First-principles data

According to DFT (r2SCAN), Ba2BiGaO6 (space group R-3m, rhombohedral) has a principal EFG component V_zz at the Bi site of -2.90 ×10²¹ V/m², a Bi quadrupolar asymmetry parameter η_Q of 0.00, a Bi NQCC (absolute value) of 29.5 MHz and a highest pure quadrupole resonance frequency of bismuth of 4.92 MHz.

At the G0W0 with the Bethe-Salpeter equation (from r²SCAN) level, beta-magnesium molybdate shows a theoretical optical band gap (G0W0-BSE) of 4.19 eV, a lowest direct exciton energy (G0W0+BSE) of 4.23 eV and a theoretical binding energy of the exciton associated with the optical gap of 2.31 eV. Measurements on it find a band gap of 4.97 eV (single crystal, optical absorption edge).

At the hybrid DFT (HSE06) level, the (111) YCu2O4 surface (space group C2/c, monoclinic) (O termination above O and YO, from the bulk band edges) shows a surface ionization potential (IP) of 6.28 eV.

At the DFT-PBEsol level, Ti4MgSiC2 (space group P-6m2) (remark: without LO-TO splitting) shows a highest optical phonon frequency at Γ of 649 cm-1.

At the r²SCAN+rVV10 level, Hg2BeTe3 (space group Cmc21) shows a root mean square displacement (RMSD) of Hg along the crystallographic a axis at 298 K of 0.174 Å, an RMS atomic displacement (Hg, b axis, 298 K) of 0.175 Å, a root-mean-square displacement of mercury along the c axis at 298 K of 0.173 Å, a root mean square displacement (RMSD) of Be along the crystallographic a axis at 298 K of 0.126 Å, an RMS atomic displacement (Be, b axis, 298 K) of 0.123 Å and a root-mean-square displacement of beryllium along the c axis at 298 K of 0.123 Å.

According to r²SCAN+rVV10, BaAl2Sb2 (space group R-3m, rhombohedral) has an Al NQCC (absolute value) of 9.29 MHz, a highest pure quadrupole resonance frequency of aluminum of 2.79 MHz, a principal EFG component V_zz at the Sb site of -11.9 ×10²¹ V/m², a Sb quadrupolar asymmetry parameter η_Q of 0.00, a Sb NQCC (absolute value) of 156 MHz and a highest pure quadrupole resonance frequency of antimony of 46.7 MHz.

According to DFT (r2SCAN), CaAs2 (space group Cmcm, orthorhombic) has a L* value of 79, an a* (CIELAB colour) of 0.00, a yellowness (b*) of 15 and a CIELAB chroma of 15.

At the DFT (r2SCAN) level, Dy2Ti2O7 (space group Fd-3m) shows a K/G of 1.85, a longitudinal speed of sound of 7.21 km/s, a transverse sound velocity of 4.04 km/s, a mean sound velocity v_m of 4.50 km/s, a T_Debye of 591 K and a minimum lattice thermal conductivity κ_min of 1.7 W/(m K).